First-principles data

Formula; Space group; Case; measured; Method; Remark; Result
rhombohedral Ba4GeSi; R-3m; -; -; r2SCAN; -; "elastic constant (C11) 37.2 GPa; elastic constant (C12) 12.7 GPa; elastic constant (C13) 17.0 GPa; elastic constant (C33) 32.9 GPa; elastic constant (C44) 16.5 GPa; elastic constant (C14) 6.0 GPa"
monoclinic Sc4SeS5; C2/m; H_{i} center, defect formation energy minimized over growth conditions; -; r²SCAN with HSE06 band edges; -; "formation energy with Fermi level at valence band top (charge +1) -0.48 eV; formation energy with Fermi level at valence band top (charge 0) 0.50 eV"
Ba3La2UAs6; C2/m; -; -; r²SCAN+rVV10; -; "field gradient Vzz (La) 3.84 ×10²¹ V/m²; field gradient's asymmetry (La) 0.06; quadrupole coupling size (La) 19.2 MHz; highest NQR line (La) 4.10 MHz"
tetragonal Fr5AgO2Te; P4/mmm; -; -; r²SCAN+rVV10 shifted to the HSE06 gap; -; "refractive index at 589 nm (across c) 2.06; refractive index at 589 nm (along c) 2.14"
orthorhombic In2Ga3As3S3; Pmm2; -; -; HSE06 with spin–orbit coupling; -; undoped conductivity over relaxation time (900 K) 0.00011 ×10¹⁸ per Ω m s
tetragonal Mg3RhAu2 intermetallic; P4/mmm; -; -; r2SCAN; -; "plasma frequency 6.56 eV; rms Fermi velocity 9.77 ×10⁵ m/s; resistivity times mean free path 11.7 ×10⁻¹⁶ Ω m²; lowest plasma frequency 6.24 eV; highest plasma frequency 7.17 eV; resistivity times mean free path along best axis 10.0 ×10⁻¹⁶ Ω m²"
cubic WCr2Al intermetallic; Fm-3m; -; -; r2SCAN; -; "plasma frequency 1.70 eV; rms Fermi velocity 4.25 ×10⁵ m/s; resistivity times mean free path 76.0 ×10⁻¹⁶ Ω m²; spin polarisation of current -100 %"
monoclinic potassium magnesium zinc selenide (K2MgZn2Se4); C2/m; -; -; r²SCAN+rVV10; -; "vibrational free energy (50 K) 24 meV/atom; vibrational free energy (100 K) 19 meV/atom; vibrational free energy (200 K) -5 meV/atom; vibrational free energy (298 K) -40 meV/atom; vibrational free energy (600 K) -191 meV/atom; vibrational free energy (1000 K) -451 meV/atom"
monoclinic La2Mg3Pd2Al intermetallic; Cm; -; -; r2SCAN; -; "field gradient Vzz (Al) 1.09 ×10²¹ V/m²; field gradient's asymmetry (Al) 0.32; quadrupole coupling size (Al) 3.87 MHz; highest NQR line (Al) 1.14 MHz"
orthorhombic hafnium manganese arsenide (HfMnAs); Pnma; -; -; r²SCAN+DMFT at 600 K with a fixed double counting, paramagnetic, with an assumed rate for phonons; -; "resistivity at 600 K by DMFT 223 μΩ cm; Seebeck coefficient at 600 K by DMFT 5.3 μV/K"
trigonal barium manganese ruthenium oxide (BaMnRuO6); P312; -; -; r²SCAN+U shifted to the HSE06 gap; -; "refractive index at 589 nm (across c) 1.58; refractive index at 589 nm (along c) 2.22"
rhombohedral La8Ir3Te4S; R-3m; -; -; r²SCAN+rVV10; -; "plasma frequency 2.36 eV; rms Fermi velocity 2.99 ×10⁵ m/s; resistivity times mean free path 29.0 ×10⁻¹⁶ Ω m²; lowest plasma frequency 2.06 eV; highest plasma frequency 2.86 eV; resistivity times mean free path along best axis 21.7 ×10⁻¹⁶ Ω m²"
Hf3Rh; P4/mmm; -; -; r2SCAN; -; bulk modulus 136 GPa
tetragonal magnesium cobalt nickel nitride (MgCoNi2N); P4/mmm; neutral Va_{N} center, 30-atom supercell, referenced to the pure elements; -; MACE-MPA-0 (machine-learned potential); -; formation energy 0.88 eV
hexagonal rubidium scandium oxide (RbScO2); P63/mmc; -; volume 14.63 Å³/atom (diffraction); r2SCAN; -; volume 14.6 Å³/atom
YPt3 deposited on GaN(10-10); -; -; -; r²SCAN with HSE06 band edges; this method failed its lab check; "electron barrier 1.08 eV; hole barrier 2.07 eV"